Simulation summary

Calculations on AlAuZr (P-6m2, No. 187) with PBEsol yield an atomic volume of 18.1 Å^3/atom.

With r2SCAN, we obtain for RuNiLa2B2N2 (P-4m2, No. 115) an atomic volume of 13.5 Å^3/atom.

With r2SCAN, we obtain for Y3Si6N11 (P4bm, No. 100) an atomic volume of 11.9 Å^3/atom.

With HSE06, we obtain for CdMgSi2P4 (I-4, No. 82) an atomic volume of 21.0 Å^3/atom.

Calculations on TlWCl6 (F-43m, No. 216) with r2SCAN yield an atomic volume of 29.4 Å^3/atom.

Calculations on V2Ba3O3S4 (P6_3, No. 173) with r2SCAN yield an atomic volume of 22.4 Å^3/atom. In the lab, it shows a volume of 22.12 Å³/atom (293 K, diffraction).

With r2SCAN+U, we obtain for Fe2PdP4O14 (P2_1/c, No. 14) an atomic volume of 13.2 Å^3/atom.

With r2SCAN, we obtain for ReRh3As4 (Pm, No. 6) (-1% biaxial strain in the (001) plane) an atomic volume of 15.5 Å^3/atom.

With r2SCAN+rVV10, we obtain for RbPu2S6 (Immm) an atomic volume of 25.1 Å^3/atom.

Calculations on ZnMg2S3 (Cc, No. 9) with r2SCAN+rVV10 yield an atomic volume of 21.4 Å^3/atom.

Calculations on FeLaTeO6 (P-31c, No. 163) with r2SCAN+U yield an atomic volume of 13.6 Å^3/atom.

Calculations on AlIn5P2As4 (P4mm, No. 99) (-1% uniaxial strain along [110]) with PET-OMat-S (machine-learned potential) yield an atomic volume of 22.7 Å^3/atom.